The measured first ionization energy of terbium is 566 kJ/mol. The first ionization energy of tungsten is 759 kJ/mol. In the gas phase, argon has a first ionization energy of 1521 kJ/mol as a free atom. The first ionization energy of lutetium is 524 kJ/mol. The element gadolinium has a first ionization energy of 593 kJ/mol. Tellurium has a first ionization energy of 869 kJ/mol.